Crystal  Space group  Case  Functional  Remark  Highest-frequency Γ mode without LO–TO splitting [cm⁻¹]  experimental value
Ba3ZnP2O  P4/mmm  -  DFT (PBEsol)  without LO-TO splitting  429  -
Ga2AlPTe3  Cm  -  DFT (PBEsol)  without LO-TO splitting  383  -
MgS2  Pa-3  -  DFT (PBEsol)  without LO-TO splitting  491  -
ZnScInS4  Imma  -  DFT (r2SCAN)  without LO-TO splitting  363  -
NiPt(CN)6  Fm-3m  -  DFT (r2SCAN)  without LO-TO splitting  2328  -
Cu2GeTe3  Imm2  -1% (010) biaxial strain  PET-MAD-S 1.6 (machine-learned potential)  without LO-TO splitting  217  -
3R-YCuO2  -  -  r2SCAN+D3(BJ)  without LO-TO splitting  687  -
β-Cu2As2O7  -  -  DFT (r2SCAN)  has imaginary modes; without LO-TO splitting  957  -
Cd3O2S  Cc  -  DFT (r2SCAN)  without LO-TO splitting  449  -
NdP3O9·3H2O  P-6  -  DFT (r2SCAN)  without LO-TO splitting  3734  -
ZrInZn2  I-4m2  -  hybrid DFT (HSE06)  without LO-TO splitting  185  -
gamma-Li3PO4  -  -  PET-OMAD-S (machine-learned potential)  without LO-TO splitting  1113  highest zone-centre phonon = 1153 cm⁻¹ (powder, infrared absorption)
Nb4Mo3Ru2  P-3m1  -  PET-OMat-S (machine-learned potential)  without LO-TO splitting  226  -
WO2  Fm-3m  -  DFT (r2SCAN)  without LO-TO splitting  553  -
alpha-cristobalite SiO2  -  -  rev-vdW-DF2  without LO-TO splitting  1125  highest zone-centre phonon = 1196 cm⁻¹ (powder, infrared spectroscopy)
Ca2Ti2SnSiO10  C2  +1.5% (010) biaxial strain  PET-OMAD-S (machine-learned potential)  without LO-TO splitting  893  -
BaGa2Se2Te2  Cccm  -  HISS  without LO-TO splitting  277  -
CdMg4Se4Te  Imm2  -  DFT (PBEsol)  without LO-TO splitting  310  -
RbHSeO4  P1  -  DFT (r2SCAN)  without LO-TO splitting  2738  -
Cd2SSe  Pmn2_1  -  DFT (PBEsol)  without LO-TO splitting  277  -
SnC2N2O2  P-1  -  r2SCAN+rVV10  without LO-TO splitting  2291  -
ZnIn2GeO6  P-3m1  -  SevenNet-l3i5+D3(BJ) (machine-learned potential)  without LO-TO splitting  635  -
YNiSn  Pnma  -  DFT (r2SCAN)  without LO-TO splitting  214  -
InSeI  C2/m  -  SevenNet-l3i5+D3(BJ) (machine-learned potential)  doubtful: it relaxed to a cell whose proportions differ from the given one's by over 8%; without LO-TO splitting  208  -